First-principles data

Compound & Space group & observed & Theory & Result \\
\hline
Ni3MoO6 & P21/c & - & PET-OMat, harmonic, on a structure that the potential relaxed and DFT didn't & upper edge divided by lower edge of the lowest-frequency gap in the phonon spectrum computed with a machine-learning force field (1 without a gap) 1.07; vibrational zero-point energy calculated with a machine learning force field 64.6 meV/atom; S$_{vib}$ (298 K, MLIP) 190 J/(mol K) \\
ε1-copper germanide (Cu3Ge) & - & - & first-order quasi-harmonic phonons in HSE06 (with r²SCAN's k-mesh correction) & orientationally averaged CLTE at room temperature calculated with HSE06 20.9 ppm/K; HSE06 Grüneisen parameter γ at room temperature 2.40; thermal pressure coefficient γ$_{V}$ at room temperature calculated with HSE06 7.49 MPa/K; Reuss bulk modulus B$_{R}$ at room temperature (HSE06) 111.9 GPa; constant-pressure heat capacity C$_{p}$ at room temperature (HSE06) 100.8 J/(mol K); quasi-harmonic atomic volume at room temperature (HSE06) 13.01 A^3/atom \\
Ta6O13 & C2/m & - & r2SCAN meta-GGA & energy above hull (E$_{hull}$) 99 meV/atom; cohesive energy 7.32 eV/atom; total DOS at the Fermi energy 0.31 per eV per atom; bare Sommerfeld coefficient 13.9 mJ/(mol K²); mass density 8.42 g cm⁻³; formation energy with SOC -2.862 eV/atom \\
NiPd$_{4}$Ru$_{4}$ & #139 & - & PBEsol+DMFT & coefficient of the T-linear term in the electronic heat capacity 39.105 mJ/(mol K²) \\
Cu$_{4}$PtTa & #216 & - & r2SCAN meta-GGA & energy above hull (E$_{hull}$) 32 meV/atom; cohesive energy 5.07 eV/atom; total DOS at the Fermi energy 0.57 per eV per atom; bare Sommerfeld coefficient 8.10 mJ/(mol K²); mass density 13.67 g cm⁻³; formation energy with SOC -0.198 eV/atom \\
TlLuS$_{2}$ & #166 & - & PET-OMAD-S (machine-learned potential) & lowest optical phonon frequency at Γ (imaginary shown as negative) 43.05 cm-1; average linear thermal expansion coefficient at room temperature 7.821 ppm/K; CTE perpendicular to c at room temperature 6.361 ppm/K; α$_{c}$ at room temperature 10.74 ppm/K; Grüneisen γ(300 K) 0.666; isobaric heat capacity C$_{p}$ at room temperature 96.56 J/(mol K) \\
Al$_{3}$Cu$_{2}$Ca & #63 & - & r2SCAN meta-GGA & energy above hull (E$_{hull}$) 22 meV/atom; cohesive energy 3.78 eV/atom; total DOS at the Fermi energy 0.17 per eV per atom; bare Sommerfeld coefficient 2.34 mJ/(mol K²); mass density 3.93 g cm⁻³ \\
AlFeRu$_{2}$ & #123 & - & r2SCAN meta-GGA & energy above hull (E$_{hull}$) 8 meV/atom; cohesive energy 5.59 eV/atom; total DOS at the Fermi energy 0.66 per eV per atom; bare Sommerfeld coefficient 6.16 mJ/(mol K²); mass density 9.08 g cm⁻³ \\
AuNiO$_{2}$ & #166 & - & r²SCAN+U & energy above hull (E$_{hull}$) 0.0 meV/atom; total DOS at the Fermi energy 0.55 per eV per atom; bare Sommerfeld coefficient 5.20 mJ/(mol K²); mass density 10.32 g cm⁻³; formation energy with SOC -0.773 eV/atom \\
Te$_{2}$SO$_{7}$ & #31 & - & r²SCAN+rVV10 & C$_{V}$ at 50 K 39 J/(mol K); C$_{V}$ at 100 K 85 J/(mol K); C$_{V}$ at 200 K 141 J/(mol K); C$_{V}$ at 298 K 175 J/(mol K); C$_{V}$ at 600 K 222 J/(mol K); C$_{V}$ at 1000 K 238 J/(mol K) \\
Ni$_{3}$Co$_{2}$La & #65 & - & r2SCAN meta-GGA & energy above hull (E$_{hull}$) 51 meV/atom; cohesive energy 4.68 eV/atom; total DOS at the Fermi energy 0.54 per eV per atom; bare Sommerfeld coefficient 7.68 mJ/(mol K²); mass density 8.29 g cm⁻³ \\
TiErSi & #129 & - & PBEsol+DMFT & coefficient of the T-linear term in the electronic heat capacity 8.028 mJ/(mol K²) \\
Au$_{2}$ZnO$_{4}$ & #141 & - & r2SCAN meta-GGA & phonon entropy at 50 K 20.3 J/(mol K); phonon entropy at 100 K 56.0 J/(mol K); phonon entropy at 200 K 117.6 J/(mol K); phonon entropy at 298 K 167.3 J/(mol K); phonon entropy at 600 K 272.3 J/(mol K); phonon entropy at 1000 K 357.7 J/(mol K) \\
RuB2 & Pmmn & Sommerfeld coefficient 1.65 mJ/(mol K²) (from 0.085 to 3 K, from the heat capacity, on a polycrystal) & PBEsol+DMFT & coefficient of the T-linear term in the electronic heat capacity 1.482 mJ/(mol K²) \\
PtPd$_{2}$CoS$_{6}$ & #148 & - & PBEsol+DMFT & coefficient of the T-linear term in the electronic heat capacity 19.38 mJ/(mol K²) \\
Co$_{2}$Ta & #227 & - & PBEsol+DMFT & coefficient of the T-linear term in the electronic heat capacity 17.349 mJ/(mol K²) \\